[PET-OMat-S (machine-learned potential)] rhombohedral Ti₂SnMnO₆ (space group R3): bulk modulus = 116 GPa
[PET-OMAD-S (machine-learned potential)] tetragonal Al₃W₂ (space group I4/mmm): bulk modulus = 158 GPa
[PET-OMAD-S (machine-learned potential)] delafossite CuScO₂ (space group R-3m): bulk modulus = 143 GPa
[DFT (r2SCAN)] Zr2BiAs (space group P63/mmc): bulk modulus = 107 GPa
[MACE-MPA-0 (machine-learned potential)] tetragonal MoSiC₂ (space group P-4m2): bulk modulus = 154 GPa
[DFT (PBEsol)] cubic Nb (space group Im-3m): bulk modulus = 184 GPa; vs experiment: bulk modulus = 168 GPa (bcc)
[PET-OMAD-S (machine-learned potential)] tetragonal GaBP₂ (space group P-4m2): bulk modulus = 115 GPa
[DFT (PBEsol)] cubic ordered Mg₀.₅Zn₀.₅Ag (space group Fm-3m): bulk modulus = 93 GPa
[DFT (PBEsol)] trigonal Al₂InAs₃ (space group P3m1): bulk modulus = 66 GPa
[DFT (PBEsol)] zinc-blende CdTe: bulk modulus = 42 GPa; vs experiment: bulk modulus = 42.4 GPa
[PET-OMAD-S (machine-learned potential)] CdS (space group P63mc): bulk modulus = 60 GPa; vs experiment: CdS (wurtzite, P63mc): bulk modulus = 62 GPa (298 K)
[DFT (PBEsol)] FeSi-type AlPt: bulk modulus = 204 GPa